| Compound | Space group | Case | observed | Method | Result |
|---|---|---|---|---|---|
| cubic BAs | - | - | a = 4.78 Å (powder X-ray diffraction), density = 5.22 g/cm³ (zincblende, 300 K) | DFT (PBEsol) | lattice parameter along the a axis 4.781 Å; ρ 5.212 g/cm³; average nearest-neighbour interatomic distance 2.070 Å; minimum first-shell distance around B 2.070 Å; longest B bond length in the first coordination shell 2.070 Å |
| Ge$_2$SiC | P$\bar{4}$m2, tetragonal | +3% biaxial strain in the (001) plane | - | r2SCAN meta-GGA | lattice parameter along the a axis 3.677 Å; unit-cell edge length c 5.050 Å; ρ 4.508 g/cm³; average nearest-neighbour interatomic distance 2.183 Å; minimum first-shell distance around Ge 2.130 Å; longest Ge bond length in the first coordination shell 2.341 Å |
| GaP | R3m, rhombohedral | under +1.6% of biaxial strain in the (111) plane | - | DFT (PBE) | lattice parameter along the a axis 3.954 Å; unit-cell edge length c 9.472 Å |
| AlBP$_2$ | R3m, rhombohedral | -1% biaxial strain in the (11-20) plane | - | DFT (PBEsol) | lattice parameter along the a axis 3.482 Å; unit-cell edge length c 17.67 Å; ρ 2.659 g/cm³; average nearest-neighbour interatomic distance 2.061 Å; minimum first-shell distance around B 1.953 Å; longest B bond length in the first coordination shell 2.110 Å |
| TiZrHf$_2$N$_4$ | P4mm, tetragonal | - | - | r2SCAN meta-GGA | lattice parameter along the a axis 3.174 Å; unit-cell edge length c 8.962 Å; ρ 10.15 g/cm³; average nearest-neighbour interatomic distance 2.192 Å |
| ordered Sn$_{0.5}$Ge$_{0.25}$Si$_{0.25}$ | R3m, rhombohedral | Ga incorporated on the Sn sublattice (GaSn) (next to 1 Ge and 3 Si), 1 in 14 | - | DFT (PBEsol) | lattice parameter along the a axis 4.244 Å; unit-cell edge length c 20.89 Å; average distance from the dopant site to its 4 nearest neighbors 2.459 Å; relative variation of the volume per atom -2.111 % |
| tetragonal CaC$_2$ | - | +1.5% uniaxial strain along [110] | unstrained CaC2 (C11 tetragonal, I4/mmm): a = 3.87, c = 6.37 Å; unstrained CaC2 (I4/mmm): density = 2.3 g/cm³ | r2SCAN meta-GGA | lattice parameter along the a axis 3.897 Å; unit-cell edge length c 6.400 Å; ρ 2.191 g/cm³; average nearest-neighbour interatomic distance 1.694 Å; minimum first-shell distance around C 1.254 Å; longest C bond length in the first coordination shell 1.254 Å |
| HfTe2 | - | sheet, two layers, turned 180°, Te over Hf | - | PBE+D3(BJ) | lattice parameter along the a axis 3.888 Å; average nearest-neighbour interatomic distance 2.875 Å; distance between the outermost atomic planes 10.36 Å; spacing d between monolayer centers in the bilayer 6.758 Å |
| TiZrC | R3m, rhombohedral | - | - | r2SCAN meta-GGA | lattice parameter along the a axis 3.217 Å; unit-cell edge length c 15.23 Å; ρ 5.514 g/cm³; average nearest-neighbour interatomic distance 2.182 Å |
| Mg$_2$SrSb$_2$ | P$\bar{3}$m1, trigonal | -1% biaxial strain in the (0001) plane | unstrained Mg2SrSb2 (Al2CaSi2 type, P-3m1): density = 4.2 g/cm³ (X-ray density); unstrained Mg2SrSb2 (P-3m1): a = 4.701, c = 7.822 Å (polycrystal, powder X-ray diffraction) | DFT (PBEsol) | lattice parameter along the a axis 4.655 Å; unit-cell edge length c 7.809 Å; ρ 4.303 g/cm³; average nearest-neighbour interatomic distance 2.943 Å; minimum first-shell distance around Sr 3.342 Å; longest Sr bond length in the first coordination shell 3.342 Å |
| AlLaGe | I4$_1$md, tetragonal | +3.6% biaxial strain in the (001) plane | unstrained AlLaGe (I41md): a = 4.336, c = 14.828 Å (diffraction) | DFT (PBEsol) | lattice parameter along the a axis 4.464 Å; unit-cell edge length c 14.43 Å; ρ 5.507 g/cm³; average nearest-neighbour interatomic distance 2.715 Å; minimum first-shell distance around Al 2.452 Å; longest Al bond length in the first coordination shell 2.514 Å |
| infinite-layer CuCaO$_2$ | - | at 10 GPa | CuCaO2 (tetragonal, P4/mmm) at ambient pressure: a = 3.85, c = 3.16 Å | DFT (PBEsol) | lattice parameter along the a axis 3.761 Å; unit-cell edge length c 3.025 Å; ρ 5.263 g/cm³; average nearest-neighbour interatomic distance 2.014 Å; minimum first-shell distance around Ca 2.413 Å; longest Ca bond length in the first coordination shell 2.413 Å |
| ZnLa | Pm$\bar{3}$m, cubic | at 2 GPa | ZnLa (Pm-3m) at ambient pressure: a = 3.76 Å (diffraction) | DFT (PBEsol) | lattice parameter along the a axis 3.645 Å; ρ 7.003 g/cm³; average nearest-neighbour interatomic distance 3.157 Å; minimum first-shell distance around La 3.157 Å; longest La bond length in the first coordination shell 3.157 Å; relative volume change -3.429 % |
| LiF | Fm-3m | at 5 GPa | LiF (Fm-3m) at ambient pressure: a = 4.03 Å (298 K, x-ray diffraction), density = 2.6 g/cm³ (single crystal, 293 K) | DFT (PBEsol) | lattice parameter along the a axis 3.925 Å; ρ 2.850 g/cm³; average nearest-neighbour interatomic distance 1.962 Å; minimum first-shell distance around F 1.962 Å; longest F bond length in the first coordination shell 1.962 Å; relative volume change -5.763 % |
| rutile GeO$_2$ | - | at 8 GPa | GeO2 (P42/mnm) at ambient pressure: a = 4.396 Å (298 K, X-ray powder diffraction); GeO2 (rutile, P42/mnm) at ambient pressure: density = 6.28 g/cm³ (298 K) | DFT (PBEsol) | lattice parameter along the a axis 4.367 Å; unit-cell edge length c 2.871 Å; ρ 6.348 g/cm³; average nearest-neighbour interatomic distance 1.873 Å; minimum first-shell distance around O 1.873 Å; longest O bond length in the first coordination shell 1.885 Å |
| Hf4Co7Ge6 | Im-3m | Nb substituting for Hf, 12.5% Nb | - | DFT (PBE) | lattice parameter along the a axis 7.838 Å; average distance from the dopant site to its 12 nearest neighbors 2.774 Å; relative variation of the volume per atom -0.552 % |
| VAsBr | - | sheet, two layers, turned 180°, As over a hollow | - | PBE+D3(BJ) | lattice parameter along the a axis 3.317 Å; average nearest-neighbour interatomic distance 2.506 Å; distance between the outermost atomic planes 9.448 Å; spacing d between monolayer centers in the bilayer 6.163 Å |
| purple gold (Al$_2$Au) | - | at 7.5 GPa | Al2Au (fcc, Fm-3m) at ambient pressure: density = 7.71 g/cm³ (X-ray density from lattice constant); Al2Au (fluorite, Fm-3m) at ambient pressure: a = 6 Å (298 K) | DFT (PBEsol) | lattice parameter along the a axis 5.890 Å; ρ 8.156 g/cm³; average nearest-neighbour interatomic distance 2.550 Å; minimum first-shell distance around Au 2.550 Å; longest Au bond length in the first coordination shell 2.550 Å; relative volume change -5.542 % |
| ordered Sb$_2$Se$_{1.5}$Te$_{1.5}$ | Pm, monoclinic | As incorporated on the Te sublattice (AsTe) (site 1 of 3), 1 in 12 | - | PBE+D3(BJ) | lattice parameter along the a axis 7.191 Å; b 4.117 Å; unit-cell edge length c 9.935 Å; average distance from the dopant site to its 6 nearest neighbors 2.961 Å; relative variation of the volume per atom -1.842 % |
| double perovskite NiMnTb$_2$O$_6$ | - | - | a = 5.27 Å (polycrystal, 295 K, powder X-ray Rietveld refinement in P21/n, on the paper's own axes) | PBE+U | lattice parameter along the a axis 5.286 Å; b 5.600 Å; unit-cell edge length c 9.218 Å; interaxial angle β in the conventional cell 124.6 degrees |
| wurtzite CdSe | P6$_3$mc, hexagonal | at 1 GPa | CdSe (P63mc) at ambient pressure: density = 5.74 g/cm³ (300 K); CdSe (wurtzite, P63mc) at ambient pressure: a = 4.3, c = 7.007 Å | DFT (PBEsol) | lattice parameter along the a axis 4.281 Å; unit-cell edge length c 6.990 Å; ρ 5.729 g/cm³; average nearest-neighbour interatomic distance 2.620 Å; minimum first-shell distance around Cd 2.620 Å; longest Cd bond length in the first coordination shell 2.625 Å |
| Cr$_2$Cu$_2$PAs | P4mm, tetragonal | - | - | DFT (PBEsol) | lattice parameter along the a axis 3.476 Å; unit-cell edge length c 6.364 Å; ρ 7.278 g/cm³; average nearest-neighbour interatomic distance 2.379 Å; minimum first-shell distance around Cu 2.425 Å; longest Cu bond length in the first coordination shell 2.946 Å |
| CrSi$_2$ | P6$_4$22, hexagonal | P incorporated on the Si sublattice (PSi), 1 in 18 | - | r2SCAN meta-GGA | lattice parameter along the a axis 4.366 Å; unit-cell edge length c 6.324 Å; average distance from the dopant site to its 10 nearest neighbors 2.482 Å; relative variation of the volume per atom 0.133 % |
| rock-salt ZrN | - | at 8 GPa | ZrN (fcc, Fm-3m) at ambient pressure: density = 7.09 g/cm³; ZrN (rock salt, Fm-3m) at ambient pressure: a = 4.61 Å | DFT (PBEsol) | lattice parameter along the a axis 4.510 Å; ρ 7.619 g/cm³; average nearest-neighbour interatomic distance 2.255 Å; minimum first-shell distance around N 2.255 Å; longest N bond length in the first coordination shell 2.255 Å; relative volume change -2.760 % |
| ZnSiN2 | R3m | -1.5% biaxial strain in the (0001) plane | - | DFT (PBEsol) | lattice parameter along the a axis 3.010 Å; unit-cell edge length c 15.60 Å; ρ 4.944 g/cm³; average nearest-neighbour interatomic distance 1.768 Å; minimum first-shell distance around N 1.647 Å; longest N bond length in the first coordination shell 2.082 Å |
| L21 SnCuNi$_2$ | - | - | a = 5.934 Å (D0_3) | DFT (PBE) | lattice parameter along the a axis 5.992 Å; ρ 9.251 g/cm³; average nearest-neighbour interatomic distance 2.595 Å |
| ordered Sn$_{0.5}$Ge$_{0.5}$Se | Pmn2$_1$, orthorhombic | -0.75% biaxial strain in the (010) plane | - | rev-vdW-DF2 | lattice parameter along the a axis 4.003 Å; b 11.32 Å; unit-cell edge length c 4.419 Å; ρ 5.794 g/cm³; average nearest-neighbour interatomic distance 2.690 Å; minimum first-shell distance around Sn 2.793 Å |
| ferroelectric LiTaO3 | R3c | Hg substituting for Li, 1 in 8 | - | DFT (PBE) | lattice parameter along the a axis 5.314 Å; unit-cell edge length c 13.96 Å; average distance from the dopant site to its 6 nearest neighbors 2.590 Å; relative variation of the volume per atom 4.926 % |
| KI | Immm | under -2.25% of biaxial strain in the (110) plane | - | DFT (PBEsol) | lattice parameter along the a axis 4.849 Å; b 5.055 Å; unit-cell edge length c 6.857 Å |
| YTiGe | P4/nmm | - | a = 4.049, c = 7.63 Å (diffraction) | DFT (PBEsol) | lattice parameter along the a axis 4.012 Å; unit-cell edge length c 7.587 Å; ρ 5.696 g/cm³; average nearest-neighbour interatomic distance 2.795 Å |
| beta-MoSi$_2$ | - | - | a = 4.642 Å (CrSi2 type (C40), high-temperature), density = 6.32 g/cm³ (β, CrSi2 type) | DFT (PBEsol) | lattice parameter along the a axis 4.580 Å; unit-cell edge length c 6.574 Å; ρ 6.346 g/cm³; average nearest-neighbour interatomic distance 2.554 Å; minimum nearest-neighbour distance 2.549 Å |
| HgNa$_2$O$_2$ | I4/mmm, tetragonal | - | a = 3.413, c = 13.3 Å (diffraction) | DFT (PBEsol) | lattice parameter along the a axis 3.399 Å; unit-cell edge length c 13.35 Å; ρ 5.996 g/cm³; average nearest-neighbour interatomic distance 2.127 Å |